First-principles data

## wurtzite HgTe (P6$_{3}$mc)
AM05 results
atomic volume: 35.3 Å^3/atom
measured: HgTe (F-43m): volume = 33.85 Å³/atom (diffraction)

## AgTlGeSe$_{4}$ (I-4)
DFT (r2SCAN) results
average electron effective mass: 0.11 m0

## NbPd$_{2}$ (Immm), (100) biaxial strain, ε = -1%
DFT (PBEsol) results
atomic volume: 15.1 Å^3/atom

## SrLaTeSe (R3m)
r2SCAN+rVV10 results
plasma frequency: 3.35 eV
square root of the mean-square Fermi velocity: 5.32 ×10⁵ m/s
bulk resistivity × electron mean free path: 24.2 ×10⁻¹⁶ Ω m²
ħω_p,min: 3.05 eV
plasma frequency along the direction where it is highest: 3.50 eV
ρλ product along the best axis: 22.7 ×10⁻¹⁶ Ω m²

## Y$_{12}$Cu$_{5}$Al (Immm)
DFT (r2SCAN) results
atomic volume: 25.7 Å^3/atom

## SnSb$_{4}$Te$_{7}$ (P-3m1)
r2SCAN+rVV10 results
energy above the convex hull: 0.0 meV/atom
cohesive energy per atom: 2.84 eV per atom
ρ$_{calc}$: 6.36 g/cm^3
heat of formation with spin-orbit effects included: -0.148 eV per atom
measured: formation enthalpy = -202.4 kJ/mol (298 K, EMF measurements)

## CoFeC$_{2}$N$_{6}$H$_{12}$S$_{4}$ (P1)
r2SCAN+rVV10 results
atomic volume: 11.7 Å^3/atom

## amorphous HfO2, Au on Hf's site, mean over sites
DFT (r2SCAN) results
remark: the same calculation in HSE06 failed its lab check; a learned potential made the glass
trap level E$_{t}$ − E$_{v}$ (0/-): 0.33 eV
trap level E$_{t}$ − E$_{v}$ (-/2-): 2.20 eV
trap level E$_{t}$ − E$_{v}$ (2-/3-): 1.89 eV
trap level E$_{t}$ − E$_{v}$ (-/3-): 2.04 eV

## double perovskite La$_{2}$MgSnO$_{6}$
r2SCAN, averaged at 300 K, over all directions results
average hole effective mass: 1.89 m0

## KTiSnCl$_{6}$ (C2/c)
hybrid DFT (HSE06) results
calculated smallest valence-to-conduction band separation at the same k-point: 2.58 eV
calculated E$_{g}$ (with SOC): 2.51 eV

## Be$_{4}$HfN$_{4}$ (I4/m)
DFT (r2SCAN) results
E$_{f}$: -1.23 eV per atom

## HfTa$_{2}$O$_{4}$ (I4$_{1}$/amd)
HISS results
calculated energy band gap: 0.00 eV